- fluorite CaF2: r2SCAN meta-GGA minimum Grüneisen parameter of zone-center modes above 50 cm⁻¹ 1.57, mode Grüneisen parameter γi for the highest zone-centre optical mode 1.57, pressure derivative of the highest zone-centre vibrational frequency 5.75 cm⁻¹ per GPa, highest Γ-point phonon frequency without LO–TO splitting 328 cm^-1, frequency–pressure slope of the highest-lying Raman line 5.75 cm⁻¹ per GPa, bulk modulus B under hydrostatic conditions 90 GPa [expt.: highest zone-centre phonon 320 cm⁻¹ (fluorite, Raman spectroscopy)]